Crystal; Symmetry; Case; experiment; Method; Result
BeGeN2; Pna21; (010) surface, 8.9 Å film; bulk BeGeN2 (Pmc21): band gap 4.9 eV (powder, diffuse reflectance); r2SCAN; calculated E_gap 2.8 eV
monoclinic PuAg2K2Te4; C2/m; -; -; r2SCAN+rVV10; "ΔE_hull 0.0 meV per atom; cohesive energy Ec 3.37 eV atom⁻¹; ρ_calc 6.16 g/cm^3; formation enthalpy with spin-orbit coupling -0.934 eV atom⁻¹"
Y6CuZn5; Immm; -; -; r2SCAN; "L* 74; CIELAB a* 1; b* 1; C* 1"
rhombohedral Sn2Au9La; R-3m; -; -; r2SCAN; electronic density of states N(EF) with SO coupling 0.45 per eV per atom